DFT results

[r2SCAN+rVV10] trigonal selenium (Se): isochoric heat capacity (50 K) = 11.0 J/(mol K), isochoric heat capacity (100 K) = 18.2 J/(mol K), isochoric heat capacity (200 K) = 22.8 J/(mol K), isochoric heat capacity (298 K) = 23.9 J/(mol K), isochoric heat capacity (600 K) = 24.7 J/(mol K), isochoric heat capacity (1000 K) = 24.8 J/(mol K) [measured: heat capacity 25.4 J/(mol K) (298.15 K, evaluated compilation)]
[r2SCAN+rVV10] a-ZnInSiOx (Zn:In:Si = 77:13:10) (remark: a learned potential made the glass): vibrational entropy at 300 K = 2.68 k_B per atom, zero-point energy = 64.0 meV/atom
[r2SCAN+rVV10] In2GaTe4 (I-42m): energy above hull = 100 meV/atom, cohesive energy = 2.94 eV/atom, states at Fermi level = 0.34 per eV per atom, unenhanced Sommerfeld coefficient = 5.60 mJ/(mol K²), density = 5.56 g/cm³, formation energy with spin-orbit coupling = -0.315 eV/atom
[r²SCAN] LaNiIrSn2 (P4/nmm): energy above hull = 0.0 meV/atom, cohesive energy = 5.09 eV/atom, states at Fermi level = 0.43 per eV per atom, unenhanced Sommerfeld coefficient = 5.05 mJ/(mol K²), density = 10 g/cm³, formation energy with spin-orbit coupling = -0.635 eV/atom
[PBEsol+DMFT] WCo7 (Fm-3m), on the lattice of WCu7: electronic heat capacity coefficient γ = 117.60 mJ/(mol K²)
[r²SCAN] YScRh (P-62m): energy above hull = 43 meV/atom, cohesive energy = 5.21 eV/atom, states at Fermi level = 1.28 per eV per atom, unenhanced Sommerfeld coefficient = 9.06 mJ/(mol K²), density = 5.97 g/cm³
[PBEsol+DMFT] NbMo2Se2Te4 (P3m1), -3% isotropic strain within the (0001) plane: electronic heat capacity coefficient γ = 10.395 mJ/(mol K²)
[PBEsol+DMFT] GdPd2In (Fm-3m), (110) surface, 4.8 Å film: electronic heat capacity coefficient γ = 3.020 mJ/(mol K²)
[PBEsol+DMFT] CuNiSb (F-43m): electronic heat capacity coefficient γ = 3.927 mJ/(mol K²)
[r²SCAN] ordered YCuSn0.5Si0.5 (P-6m2): energy above hull = 67 meV/atom, cohesive energy = 4.63 eV/atom, states at Fermi level = 0.34 per eV per atom, unenhanced Sommerfeld coefficient = 2.43 mJ/(mol K²), density = 6.15 g/cm³, formation energy with spin-orbit coupling = -0.643 eV/atom
[r2SCAN+rVV10] SrCaMgSbAs (Cmc21): isochoric heat capacity (50 K) = 43.5 J/(mol K), isochoric heat capacity (100 K) = 85.5 J/(mol K), isochoric heat capacity (200 K) = 112.0 J/(mol K), isochoric heat capacity (298 K) = 118.5 J/(mol K), isochoric heat capacity (600 K) = 123.0 J/(mol K), isochoric heat capacity (1000 K) = 124.0 J/(mol K)
[r²SCAN] LaIr3AuB (P6/mmm): energy above hull = 21 meV/atom, cohesive energy = 6.42 eV/atom, states at Fermi level = 0.63 per eV per atom, unenhanced Sommerfeld coefficient = 8.88 mJ/(mol K²), density = 15.49 g/cm³, formation energy with spin-orbit coupling = -0.594 eV/atom
[r²SCAN] Hf2ZrNi9 (P4/mmm): energy above hull = 39 meV/atom, cohesive energy = 5.47 eV/atom, states at Fermi level = 0.18 per eV per atom, unenhanced Sommerfeld coefficient = 5.3 mJ/(mol K²), density = 10.65 g/cm³, formation energy with spin-orbit coupling = -0.448 eV/atom
[r2SCAN+rVV10] a-Al-Si-O-N (cation ratio Al:Si = 58:42, N/(N+O) = 0.18) (remark: a learned potential made the glass): vibrational entropy at 300 K = 1.55 k_B per atom, zero-point energy = 98.4 meV/atom
[r²SCAN] AgBi2F11 (Ibam): energy above hull = 49 meV/atom, cohesive energy = 3.10 eV/atom, states at Fermi level = 0.13 per eV per atom, unenhanced Sommerfeld coefficient = 4.2 mJ/(mol K²), density = 5.56 g/cm³, formation energy with spin-orbit coupling = -1.798 eV/atom
[r²SCAN] BaMoRuP2 (I-4m2): energy above hull = 91 meV/atom, cohesive energy = 5.00 eV/atom, states at Fermi level = 0.60 per eV per atom, unenhanced Sommerfeld coefficient = 7.05 mJ/(mol K²), density = 6.36 g/cm³
[r²SCAN] Mn2RhN (R3m): energy above hull = 59 meV/atom, cohesive energy = 4.62 eV/atom, states at Fermi level = 0.48 per eV per atom, unenhanced Sommerfeld coefficient = 4.48 mJ/(mol K²), density = 8.18 g/cm³
[r²SCAN] Sc5Al3 (I4/mmm): energy above hull = 41 meV/atom, cohesive energy = 4.23 eV/atom, states at Fermi level = 0.51 per eV per atom, unenhanced Sommerfeld coefficient = 9.68 mJ/(mol K²), density = 3.07 g/cm³
[r2SCAN+rVV10] ordered Rb0.5K1.5UTe3 (C2/m): energy above hull = 0.0 meV/atom, cohesive energy = 3.78 eV/atom, states at Fermi level = 0.18 per eV per atom, unenhanced Sommerfeld coefficient = 2.46 mJ/(mol K²), density = 5.25 g/cm³, formation energy with spin-orbit coupling = -1.248 eV/atom
[a learned potential, harmonic, at constant volume, without any electrons' part, on a structure that the potential relaxed and DFT didn't] Hg3Cd8MnTe12 (P1), element: Mn: harmonic heat capacity at 298 K by a learned potential = 583 J/(mol K)
[r2SCAN+rVV10] Cs2MnSnTe4 (Fddd): isochoric heat capacity (50 K) = 124.8 J/(mol K), isochoric heat capacity (100 K) = 168.8 J/(mol K), isochoric heat capacity (200 K) = 190.4 J/(mol K), isochoric heat capacity (298 K) = 195.2 J/(mol K), isochoric heat capacity (600 K) = 198.4 J/(mol K), isochoric heat capacity (1000 K) = 199.2 J/(mol K)
[PBEsol+DMFT] Mo2Ga2C (P63/mmc), under uniaxial strain of -0.8% in the [0001] direction: electronic heat capacity coefficient γ = 4.885 mJ/(mol K²)
[r²SCAN] LaCoZr2N4 (Cmcm): energy above hull = 0.0 meV/atom, cohesive energy = 6.40 eV/atom, states at Fermi level = 0.17 per eV per atom, unenhanced Sommerfeld coefficient = 3.20 mJ/(mol K²), density = 7.07 g/cm³
[PET-OMAD-S (machine-learned potential)] ScNbO4 (C2/m): lowest optical phonon at the zone centre (negative if imaginary) = 78.25 cm⁻¹, mean linear thermal expansion coefficient at 300 K = 2.507 10⁻⁶/K, mean Grüneisen parameter at 300 K = 0.504, heat capacity at constant pressure at 300 K = 114.30 J/(mol K), entropy at 298.15 K = 113.10 J/(mol K)
[r²SCAN] ZrCoAl3 (Pnma): energy above hull = 96 meV/atom, cohesive energy = 4.72 eV/atom, states at Fermi level = 0.59 per eV per atom, unenhanced Sommerfeld coefficient = 7.00 mJ/(mol K²), density = 4.84 g/cm³
[PBEsol+DMFT] Ni6PtPd (Fm-3m): electronic heat capacity coefficient γ = 126.40 mJ/(mol K²)
[PET-OMAD-S (machine-learned potential)] TiSiC2 (R3m): entropy at 298.15 K = 50.80 J/(mol K)
[PBEsol+DMFT] T′-lanthanum cuprate (La2CuO4): electronic heat capacity coefficient γ = 2.814 mJ/(mol K²)
[PBEsol+DMFT] CaFe2Si2N (I4/mmm): electronic heat capacity coefficient γ = 26.826 mJ/(mol K²)
[PBEsol+DMFT] triiron aluminide (Fe3Al) (P63/mmc): electronic heat capacity coefficient γ = 84.60 mJ/(mol K²)
[r2SCAN, quasi-harmonic to first order, at constant pressure, with the electrons' part, if any] FePt5 (Cmmm): heat capacity at constant pressure at 300 K by r2SCAN = 150.6 J/(mol K)
[r²SCAN] CaPt3Al5 (Cmcm): energy above hull = 85 meV/atom, cohesive energy = 5.07 eV/atom, states at Fermi level = 0.35 per eV per atom, unenhanced Sommerfeld coefficient = 7.47 mJ/(mol K²), density = 7.67 g/cm³, formation energy with spin-orbit coupling = -0.939 eV/atom